Simulation summary

Task: estimate the r2SCAN result for Pd₆BiTe (P4/mmm).
Answer: mean Bader basin volume (Pd) 16.3 Å³, mean Bader basin volume (Bi) 18.5 Å³ and mean Bader basin volume (Te) 20.0 Å³

Task: estimate the PET-OMat-S+D3(BJ) (machine-learned potential) result for CH₂ClI (Pna2₁) ((001) biaxial strain, ε = -1%).
Answer: energy relative to the unstrained cell 0.138 meV/atom and mean in-plane stress, positive in tension -0.112 GPa

Task: estimate the r2SCAN+rVV10 result for C₈H₇Br₂NO (P2₁/c).
Answer: energy above hull 274 meV/atom, cohesive energy 4.80 eV/atom and density 2.28 g/cm³

Task: estimate the r2SCAN result for BaSr(CO3)2 (C2/c).
Answer: energy of formation -2.44 eV/atom

Task: estimate the r2SCAN+SOC result for SnS (stannous sulfide) (Cmc2₁).
Answer: undoped Seebeck coefficient (600 K) -146 μV/K and undoped Seebeck coefficient (900 K) -179 μV/K

Task: estimate the r2SCAN result for BaPtSn₃ (I4mm).
Answer: elastic constant (C11) 109 GPa, elastic constant (C12) 44.4 GPa, elastic constant (C13) 49.6 GPa, elastic constant (C33) 109 GPa, elastic constant (C44) 31.9 GPa and elastic constant (C66) 31.8 GPa

Q: What does r2SCAN give for BaGa4O7 (P63/m) (at 300 K)?
A: The lattice thermal conductivity (a) is 5.9 W/(m K), the lattice thermal conductivity (b) is 5.9 W/(m K) and the lattice thermal conductivity (c) is 5.6 W/(m K).

Q: What does r2SCAN+U give for MgCoSiO₄ (Pnma) (remark: without LO-TO splitting)?
A: The top optical phonon is 954 cm-1.

Q: What does HSE06+SOC give for p-type conduction in BiInTa₂O₈ (P-1) (remark: The holes are so heavy that they may hop rather than move in bands, which the calculation assumes)?
A: The Seebeck coefficient at 900 K (doping 1e+18 per cm³) is 808 μV/K, the Seebeck coefficient at 900 K (doping 1e+19 per cm³) is 609 μV/K, the Seebeck coefficient at 900 K (doping 1e+20 per cm³) is 410 μV/K and the Seebeck coefficient at 900 K (doping 1e+21 per cm³) is 210 μV/K.

Q: What does r2SCAN+rVV10 give for Ba7Sb3O2 (I4/mmm)?
A: The colour CIELAB (L*) is 62, the colour CIELAB (a*) is -4, the colour CIELAB (b*) is -2 and the colour CIELAB (C*) is 5.

Q: What does r2SCAN+rVV10 give for CsBiBe₂Br₈ (R-3)?
A: The hole mass (in the ab plane) is 6.5 m_e and the hole mass (along c) is 4.5 m_e.

Task: estimate the HSEsol result for Tl₃AsSe₃ (thallium arsenic selenide) (R3m) (remark: from a calculation that gave no moduli).
Answer: elastic constant C11 24.4 GPa, elastic constant C12 21.7 GPa, elastic constant C13 19.2 GPa, elastic constant C33 28.6 GPa, elastic constant C44 5.1 GPa and elastic constant C66 1.4 GPa
As measured, it has a C11 of 33.9 GPa (acoustic velocity), a C33 of 37.2 GPa (acoustic velocity) and a C44 of 8.15 GPa (acoustic velocity).

Task: estimate the DD-RSH-CAM result for a Ta-on-Ag antisite defect in Ag₂Ta₄O₁₁ (R-3c).
Answer: transition level above valence band (+4/+3) 3.96 eV, transition level below conduction band (+4/+3) 1.14 eV, transition level above valence band (+3/+2) 4.84 eV and transition level below conduction band (+3/+2) 0.26 eV

Q: What does r2SCAN+rVV10 give for 3R-tantalum disulphide?
A: The mean Bader basin volume (Ta) is 12.6 Å³ and the mean Bader basin volume (S) is 23.2 Å³.

Task: estimate the r2SCAN result for InNbCu₄ (F-43m).
Answer: lowest optical phonon at the zone centre (negative if imaginary) 96.37 cm⁻¹

Task: estimate the r2SCAN result for FeCoRhPt (I-4m2).
Answer: width of hyperbolic range 0.00 eV and mean interband ε2 from 800 to 2500 nm 34

Task: estimate the r2SCAN+rVV10 result for Ta(110) with a Co₂MnSi(110) overlayer.
Answer: work of separation 4.93 J/m², shortest distance across 2.53 Å and contact potential -0.21 eV

Task: estimate the r2SCAN result for Eu(HF₂)₂ (Fddd).
Answer: energy above hull 79 meV/atom, cohesive energy 4.22 eV/atom and density 4.40 g/cm³

Q: What does r2SCAN give for Ta₆FeAs₂ (P-62m)?
A: The largest spin moment within a sphere is 0.54 μB.

Q: What does r2SCAN give for La₂IrPdAu (P4/nmm)?
A: The mean Bader charge (La) is 1.52 e, the mean Bader charge (Ir) is -1.66 e, the mean Bader charge (Pd) is -0.38 e and the mean Bader charge (Au) is -1.01 e.

Task: estimate the r2SCAN+rVV10 result for the (110) surface of Rh2ZnIn (Fm-3m).
Answer: surface energy 1.99 J/m2

Q: What does r2SCAN give for SmRuSi (P4/nmm)?
A: The rms displacement along one axis at 0 K (Sm) is 0.036 Å, the rms displacement along one axis at 0 K (Ru) is 0.035 Å and the rms displacement along one axis at 0 K (Si) is 0.048 Å.

Q: What does r2SCAN give for VRh₂Zn (Fm-3m)?
A: The net moment is 0.23 μB/atom.

Task: estimate the PBEsol result for NbPtCu₃Ni (R3m) (remark: doubtful: the average over energy may be far from the value at the Fermi level itself, and can even change the other way).
Answer: density of states within about 0.4 eV of the Fermi level 0.519 states/eV per atom

Task: estimate the r2SCAN result for Na₂BeB₂O₅ (C2/c) (T/K = 600).
Answer: cubic forces at classical thermal displacements percent of harmonic 20, four phonon percent of heat carrying phonons scattering 33 and tunnelling percent of conductivity 40

Q: What does r2SCAN+SOC give for NaCd4P3 (R-3m) (remark: The undoped crystal's own electrons and holes change the coefficient by 10 μV/K or more up to 10¹⁸ per cm³ at 600 K and up to 10¹⁹ at 900 K, and the second set's often at heavier doping and lower temperature too. Those values, of which some even have their sign reversed, hang on the gap, and on giving electrons and holes the same relaxation time. r2SCAN usually makes a gap too narrow. HSE06 gives these bands a gap of 0.65 eV)?
A: The undoped Seebeck coefficient with scattering by density of states (300 K) is -621 μV/K, the undoped Seebeck coefficient with scattering by density of states (600 K) is -306 μV/K and the undoped Seebeck coefficient with scattering by density of states (900 K) is -207 μV/K.

Task: estimate the r2SCAN result for Sc₆CoNi₂ (Immm).
Answer: volume 18.7 Å³/atom

Task: estimate the r2SCAN+rVV10 result for TlAcI (R-3m).
Answer: energy above hull 0.0 meV/atom, cohesive energy 3.66 eV/atom, density 7.80 g/cm³ and formation energy with spin-orbit coupling -1.136 eV/atom

Q: What does r2SCAN give for BiAuO₂ (P2₁/m)?
A: The density is 10.37 g/cm³, the energy above competing phases is 49 meV/atom and the cohesive energy is 3.66 eV/atom.

Q: What does r2SCAN with HSE06 band edges give for Hf on Tb's site in TbPO4 (I41/amd)?
A: The emission width at 300 K (hole capture at charge 0) is 0.70 eV.

Q: What does r2SCAN give for TaIrGe (F-43m)?
A: The largest shear thickness coupling k2 is 0.0 %, the largest clamped film e31f is 0.01 C/m² and the largest harvesting figure is 0 GPa.

Task: estimate the GFN1-xTB (tight binding) result for SnGe₄Si₇ (P3m1) (remark: without LO-TO splitting).
Answer: top optical phonon 448 cm-1